KAuS2 [C2/m, No. 12], gap: HSE06, wavelength: 589, thickness: 500
functional: r2SCAN with spin-orbit coupling, by independent particles and with the shift to HSE06's gap
difference in optical absorption threshold between polarizations including spin-orbit interaction: 2.44 eV
α at 589 nm with spin–orbit interaction: 0.00 per μm
solar cell efficiency limit η_max at 500 nm absorber thickness including spin-orbit interaction: 7.5 %
high-frequency dielectric constant in the independent-particle approximation with spin-orbit coupling: 5.64

Al3B2P5O20 [C2, No. 5]
functional: r2SCAN meta-GGA
crystallographic density Dx: 2.46 g/cm^3
ΔE vs. competing phases: 13 meV atom⁻¹
cohesive energy Ec: 5.93 eV atom⁻¹

AuAl9 [Cmcm]
functional: r2SCAN meta-GGA
αV/3 at room temperature (r2SCAN, full QHA): 16.9 ppm/K
fraction of the positive thermal expansion cancelled by negative-Grüneisen phonons at room temperature (r2SCAN): 0.0 %

CaBe5N4 [I-4, No. 82]
functional: GGA-PBE
formation energy: -0.97 eV atom⁻¹

TaPt2Zn [I4/mmm]
functional: r2SCAN meta-GGA
crystallographic density Dx: 17.25 g/cm^3
ΔE vs. competing phases: 92 meV atom⁻¹
cohesive energy Ec: 5.78 eV atom⁻¹
total DOS at the Fermi energy: 0.62 per eV per atom

RhTe8 [P-1, No. 2]
functional: r2SCAN+rVV10
volume: 30.5 A^3/atom

YPtPb [P-62m, No. 189]
functional: r2SCAN meta-GGA
formation energy: -0.97 eV atom⁻¹

rubidium stannate (Rb2SnO3) [Cmc21, No. 36]
functional: r2SCAN meta-GGA
electron density-of-states effective mass: 0.42 m_e
electron effective mass in the lightest direction: 0.35 m_e
largest principal value of the conduction-band effective mass tensor: 0.49 m_e
splitting between the lowest and next conduction bands at the conduction band minimum: 2.99 eV
DOS effective mass md* for holes: 5.54 m_e
lowest hole effective mass in any crystal direction: 2.72 m_e

Ba2SiTe4 [P21/m, No. 11]
functional: r2SCAN+rVV10
crystallographic density Dx: 5.20 g/cm^3
ΔE vs. competing phases: 3 meV atom⁻¹
cohesive energy Ec: 4.04 eV atom⁻¹
lab value: density 5.22 g/cm³ (monoclinic)

ditungsten boride (W2B) [I4/mcm, No. 140]
functional: r2SCAN meta-GGA
volume: 12.3 A^3/atom
lab value: volume 12.26 Å³/atom (diffraction)

rutile germanium dioxide [P42/mnm, No. 136], biaxial ε∥ = +1.5%, (001) plane
functional: rigid-ion Morse (force field)
energy difference ΔE with respect to the unstrained lattice: 6.242 meV atom⁻¹
⟨σ∥⟩ (tension positive): 6.819 GPa

CsMn2SbS [I4mm, No. 107]
functional: r2SCAN meta-GGA
crystallographic density Dx: 4.70 g/cm^3
ΔE vs. competing phases: -25 meV atom⁻¹
cohesive energy Ec: 3.36 eV atom⁻¹

AgSb3P12 [Pnma, No. 62]
functional: r2SCAN meta-GGA
volume: 24.3 A^3/atom

β-arsenic telluride
functional: GGA-PBE
calculated direct gap Eg^dir: 0.39 eV
lab value: As2Te3 (monoclinic, C2/m): band gap 1.0 eV (0 K)

GaGe2Br7 [P-1, No. 2], gap: HSE06, wavelength: 589, thickness: 500
functional: an independent-particle absorption spectrum (r2SCAN+D4, shifted to HSE06's gap)
calculated blueshift of the optical absorption onset from the electronic band gap: 0.17 eV
polarization anisotropy of the absorption onset: 0.07 eV
abs. coeff. (589 nm): 0.00 per μm
theoretical maximum solar cell efficiency for a film 500 nm thick: 0.1 %
refractive index at 589 nm: 2.17
birefringence at 589 nm: 0.076

LiHgCd2 [Cmcm, No. 63]
functional: r2SCAN meta-GGA
formation energy: -0.21 eV atom⁻¹

Hg3S2Te [P3m1, No. 156], (11-20) face, 4.4 Å thick film
functional: GGA-PBE
calculated band gap: 1.24 eV

cristobalite-type boron arsenate
functional: GW (G₀W₀@PBE)
calculated lowest direct band-gap energy E_dir: 8.156 eV

LuYV2O8 [I-4m2, No. 119]
functional: r2SCAN meta-GGA
crystallographic density Dx: 5.25 g/cm^3
ΔE vs. competing phases: 2 meV atom⁻¹
cohesive energy Ec: 6.65 eV atom⁻¹

TiVO4 [Imm2]
functional: HSE06 hybrid DFT
Eg (HSE06): 1.20 eV

ZrRhPb [F-43m]
functional: r2SCAN meta-GGA
net magnetic moment μ: 0.00 μB per atom

AlTaO4 [C2/m]
functional: r2SCAN meta-GGA
optical dielectric constant: 3.65

YRhB [C2/c]
functional: r2SCAN meta-GGA
crystallographic density Dx: 6.98 g/cm^3
cohesive energy Ec: 5.91 eV atom⁻¹
total DOS at the Fermi energy: 0.21 per eV per atom

Ag3Cl2F4 [C2/m]
functional: r2SCAN meta-GGA
calculated direct gap Eg^dir: 0.46 eV

zirconium tritelluride (ZrTe3) [P21/m, No. 11]
functional: rev-vdW-DF2
formation energy: -0.72 eV atom⁻¹

PtSnO2 [R-3m, No. 166]
functional: GGA-PBEsol
lowest zone-center optical phonon frequency (negative if imaginary): 87.91 cm^-1

LiGdTi2O6 [Pmc21, No. 26]
functional: r2SCAN+U
volume: 11.0 A^3/atom

Y2ScInAl8N12 [Cm, No. 8]
functional: PET-OMAD-S (machine-learned potential)
S-wave velocity of the polycrystalline material: 4.368 km/s
elastic-constant Debye temperature TD: 633.8 K

LiRhIn2 [Fm-3m, No. 225]
functional: GGA-PBEsol
crystallographic density Dx: 8.497 g/cm^3
average nearest-neighbor distance: 2.783 Å
a: 6.426 Å
average of the 8 shortest interatomic distances from the Rh site: 2.783 Å

WMo3S8 [P-6m2], Re substituting for Mo (site 1 of 2), 11.1% Re
functional: r2SCAN meta-GGA
remark: doubtful
net spin magnetization integrated over the cell: 0.440 μ_B
maximum site-projected spin moment: 0.197 μ_B

NbAlC [P4/nmm, No. 129]
functional: r2SCAN meta-GGA
formation energy: -0.31 eV atom⁻¹

CaFe3O5 [Cmcm, No. 63]
functional: GGA-PBE
largest site-resolved magnetic moment: 3.36 μ_B
net magnetization: 0.00 T
magnitude of the spin polarisation P at the Fermi energy: 0.0 %
FM stabilisation energy against the most favourable competing order: -223 meV per magnetic atom
lab value: ordered moment 4.124 μB (for Fe, 5 K, neutron powder diffraction)